Within GGA-PBEsol, BiK2CPO7 in P21/m (+3% [100] uniaxial strain) (remark: doubtful) is found to have a direction-averaged hole mass mh (harmonic mean) of 1.450 m₀.
Within PET-OMat-S (machine-learned potential), CaF2-type platinum dialuminide (at a pressure of 4.5 GPa) is found to have a lowest zone-centre optic mode frequency (negative when imaginary) of 237.8 1/cm.
CsCl-type RuZr (+3% equibiaxial strain in (001), other strain components zero) was studied in r²SCAN (remark: doubtful), where its mean Fermi velocity ⟨vF⟩ equals 5.982 10⁵ m/s.
Within r²SCAN, CrRb2Te2 in Ibam is found to have a net magnetic moment μ of 0.80 μ_B/atom.
PtLi2O2 in Immm (temperature: 300, grain: 20) was studied in Boltzmann equation in r2SCAN, where its direction-averaged lattice contribution to the thermal conductivity at 300 K from Boltzmann transport theory at the r2SCAN level equals 14.12 W/(m K) and its r2SCAN-BTE mean phonon thermal conductivity κph at 300 K with 20 nm grains equals 5.71 W/(m K).
Pb2CaRaF8 in P4/mmm was studied in r²SCAN, where its E_f equals -3.32 eV/atom.
Within r2SCAN+D4, Ga3AsO6 in P-3 is found to have an average volume per atom of 11.3 Å³ per atom.
Within HSE, Sc3ErO6 in R3 (remark: 4f levels left out) is found to have a theoretical Eg (direct) of 6.27 eV.
Within r²SCAN, Cu3MgS8 in C2/m is found to have a photon-energy span of the optically clear window above the lowest-lying plasmon mode of 0.00 eV, a width of the energy window where the principal components of Re ε differ in sign of 0.00 eV, a C* of 22, a L* of 39, an a* of 2 and a b* component in CIE L*a*b* color space of -21.
AlLiGe2As4 in I-4 was studied in r2SCAN+rVV10, where its average volume per atom equals 22.5 Å³ per atom.
Within r2SCAN+rVV10, ZnIn2S4 (ZIS) in C2221 (spin-unpolarized) is found to have an average volume per atom of 24.1 Å³ per atom. As measured, ZnIn2S4 (R3m) has a volume of 22.65 Å³/atom (diffraction).
Within r²SCAN, TiLiAs in Pnma is found to have a mass per unit volume of 4.85 g/cm³, an E_hull (compound itself excluded from the hull) of 116 meV/atom, a cohesive energy per atom of 3.86 eV/atom and a total DOS at the Fermi energy of 0.41 per eV per atom.
Within r²SCAN, NaAlMo2O8 (sodium aluminum molybdate) in C2/c is found to have an ion-clamped dielectric constant of 3.14, a minimum optical phonon frequency at q = 0 of 41 1/cm and a max. Gamma-point phonon frequency (incl. LO/TO splitting) of 1012 1/cm.
4H-Ag in P63/mmc (started as P63/mmc) was studied in GGA-PBEsol, where its average volume per atom equals 16.7 Å³ per atom. Experiment gives it a volume of 18.04 Å³/atom (diffraction).
Sr2ZnN2 in I4/mmm was studied in HSE06@PBE, where its theoretical VBM–CBM gap equals 1.76 eV.
Within r²SCAN, K2PtCl6-type rubidium hafnium chloride is found to have a mass per unit volume of 3.53 g/cm³, an E_hull (compound itself excluded from the hull) of -101 meV/atom and a cohesive energy per atom of 4.03 eV/atom.
Within r2SCAN+U, Fe2MnSb2O10 in C2 is found to have a mass per unit volume of 5.91 g/cm³.
Hf2AlSbTe2 in P-4m2 was studied in r2SCAN+rVV10, where its mass per unit volume equals 9.36 g/cm³, its cohesive energy per atom equals 4.88 eV/atom and its total DOS at the Fermi energy equals 0.167 per eV per atom.
UNd2O6 in Immm was studied in r²SCAN (remark: 4f levels left out), where its theoretical VBM–CBM gap equals 1.93 eV.
Within HSE, Tl2Ge4O9 in P63/m is found to have a theoretical VBM–CBM gap of 4.05 eV.
Within drift-diffusion with the PBEsol/HSE06 barrier, NbC on 2.2 nm HfO2 and 0.4 nm SiO2, cap plane with 1 Al, oxygen plane with 3 vacant, contact plane with 4 vacant, second plane with 2 N is found to have a threshold gate voltage of 0.580 V and a channel charge density of 2.13 10¹²/cm².
CuZr in P4/nmm was studied in r²SCAN, where its electronic density of states near the Fermi level (within about 0.2 eV) equals 0.568 states/eV per atom and its mean Fermi velocity ⟨vF⟩ equals 5.035 10⁵ m/s.
TiFeLiO4 in P212121 was studied in r2SCAN+U, where its mass per unit volume equals 3.99 g/cm³ and its E_hull (compound itself excluded from the hull) equals 22 meV/atom.
YRhIn in Pnma was studied in GGA-PBE, where its E_f equals -0.75 eV/atom.